Cu3Al2InO6 [C2/m] by PET-OMAD-S (machine-learned potential) → mean linear thermal expansivity at 300 K 6.522 10⁻⁶/K, Grüneisen γ(300 K) 1.066, isobaric heat capacity Cp at T = 300 K 226.3 J/(mol K), S at 298.15 K 233.8 J/(mol K)
rock-salt PbTe [Fm3̄m] by GGA-PBE → mean linear thermal expansivity at 300 K 25.25 10⁻⁶/K, Grüneisen γ(300 K) 2.611, isobaric heat capacity Cp at T = 300 K 52.38 J/(mol K), S at 298.15 K 112.90 J/(mol K) [measured: linear thermal expansion coefficient = 19.8 10⁻⁶/K (300 K), Grüneisen parameter = 2.03 (rocksalt, X-ray diffraction), heat capacity = 50.5 J/(mol K) (298 K), standard entropy = 110 J/(mol K) (298.15 K, evaluated compilation)]
SrCd₂P₂ [C2/m] by PET-OMAD-S (machine-learned potential) → mean linear thermal expansivity at 300 K 12.57 10⁻⁶/K, Grüneisen γ(300 K) 1.327, isobaric heat capacity Cp at T = 300 K 119.50 J/(mol K), S at 298.15 K 183.35 J/(mol K)
bcc Ta, at 4 GPa by GGA-PBEsol → mean linear thermal expansivity at 300 K 6.252 10⁻⁶/K, Grüneisen γ(300 K) 1.747, isobaric heat capacity Cp at T = 300 K 25.34 J/(mol K), S at 298.15 K 40.36 J/(mol K) [measured: Ta (Im-3m) at ambient pressure: Grüneisen parameter = 1.69, standard entropy = 41.53 J/(mol K) (298 K); Ta (bcc, Im-3m) at ambient pressure: linear thermal expansion coefficient = 6.3 10⁻⁶/K (298 K), heat capacity = 6.08 cal/(mol K)]
zinc-blende ZnS [F4̄3m] by GGA-PBEsol → mean linear thermal expansivity at 300 K 6.424 10⁻⁶/K, Grüneisen γ(300 K) 0.782, isobaric heat capacity Cp at T = 300 K 45.18 J/(mol K), S at 298.15 K 58.80 J/(mol K) [measured: linear thermal expansion coefficient = 6.36 10⁻⁶/K (zincblende, 300 K), Grüneisen parameter = -0.14 (zincblende, low-temperature limit, from thermal expansion), heat capacity = 45.19 J/(mol K) (sphalerite, 298.15 K), standard entropy = 58 J/(mol K) (cubic (α))]
ordered LaAs₀.₂₅P₀.₇₅ [Pm3̄m] by PET-OMAD-S (machine-learned potential) → mean linear thermal expansivity at 300 K 13.24 10⁻⁶/K, Grüneisen γ(300 K) 1.755, isobaric heat capacity Cp at T = 300 K 49.20 J/(mol K), S at 298.15 K 80.88 J/(mol K)
ordered Sr₀.₂₅Ca₀.₇₅ [Pm3̄m] by PET-OMAD-S (machine-learned potential) → mean linear thermal expansivity at 300 K 22.42 10⁻⁶/K, Grüneisen γ(300 K) 1.140, isobaric heat capacity Cp at T = 300 K 24.98 J/(mol K), S at 298.15 K 44.73 J/(mol K)
InSb by PET-OMAD-S (machine-learned potential) → mean linear thermal expansivity at 300 K 0.234 10⁻⁶/K, Grüneisen γ(300 K) 0.028, isobaric heat capacity Cp at T = 300 K 48.34 J/(mol K), S at 298.15 K 87.70 J/(mol K) [measured: linear thermal expansion coefficient = 5.04 10⁻⁶/K (I, single crystal, 300 K), Grüneisen parameter = 0.8, heat capacity = 48.8 J/(mol K) (zincblende, single crystal, 298 K), standard entropy = 86.2 J/(mol K) (298.15 K)]
B1 ScN by PET-OMAD-S (machine-learned potential) → mean linear thermal expansivity at 300 K 7.952 10⁻⁶/K, Grüneisen γ(300 K) 1.650, isobaric heat capacity Cp at T = 300 K 37.84 J/(mol K), S at 298.15 K 29.60 J/(mol K) [measured: linear thermal expansion coefficient = 8.1 10⁻⁶/K (Debye-Scherrer X-ray diffraction), heat capacity = 37 J/(mol K), standard entropy = 29.7 J/(mol K) (298.15 K)]
rock-salt ZrN by GGA-PBEsol → mean linear thermal expansivity at 300 K 6.070 10⁻⁶/K, Grüneisen γ(300 K) 1.774, isobaric heat capacity Cp at T = 300 K 39.86 J/(mol K), S at 298.15 K 37.18 J/(mol K) [measured: linear thermal expansion coefficient = 7.2 10⁻⁶/K (B1 (NaCl)), heat capacity = 9.65 cal/(mol K) (298.15 K, low-temperature calorimetry), standard entropy = 38.9 J/(mol K) (cubic, 298 K)]
ordered Ta₀.₇₅Nb₀.₂₅RuSb [P4̄3m] by PET-OMAD-S (machine-learned potential) → mean linear thermal expansivity at 300 K 5.116 10⁻⁶/K, Grüneisen γ(300 K) 1.339, isobaric heat capacity Cp at T = 300 K 71.22 J/(mol K), S at 298.15 K 100.50 J/(mol K)
rock-salt YSe by GGA-PBE → mean linear thermal expansivity at 300 K 14.39 10⁻⁶/K, Grüneisen γ(300 K) 2.032, isobaric heat capacity Cp at T = 300 K 50.02 J/(mol K), S at 298.15 K 78.78 J/(mol K)
rock-salt ScAs [Fm3̄m] by PET-OMAD-S (machine-learned potential) → mean linear thermal expansivity at 300 K 11.69 10⁻⁶/K, Grüneisen γ(300 K) 1.603, isobaric heat capacity Cp at T = 300 K 47.26 J/(mol K), S at 298.15 K 59.44 J/(mol K)
antifluorite Li2S [Fm-3m] by GGA-PBE → mean linear thermal expansivity at 300 K 23.34 10⁻⁶/K, Grüneisen γ(300 K) 1.264, isobaric heat capacity Cp at T = 300 K 64.77 J/(mol K), S at 298.15 K 60.78 J/(mol K) [measured: standard entropy = 60.7 J/(mol K) (cubic, 298 K)]
Al₂Mo [P4/mmm] by GGA-PBEsol → mean linear thermal expansivity at 300 K 4.181 10⁻⁶/K, Grüneisen γ(300 K) 0.712, isobaric heat capacity Cp at T = 300 K 67.50 J/(mol K), S at 298.15 K 77.58 J/(mol K) [measured: Al2Mo (phase not stated): linear thermal expansion coefficient = 10.1 10⁻⁶/K]
AlB2-type TiB2 [P6/mmm] by PET-OMAD-S (machine-learned potential) → mean linear thermal expansivity at 300 K 5.590 10⁻⁶/K, Grüneisen γ(300 K) 1.379, isobaric heat capacity Cp at T = 300 K 44.37 J/(mol K), S at 298.15 K 27.639 J/(mol K) [measured: linear thermal expansion coefficient = 7.8 10⁻⁶/K, heat capacity = 42.9 J/(mol K) (polycrystal, 296 K, purity > 98%), standard entropy = 6.808 cal/(mol K) (298 K)]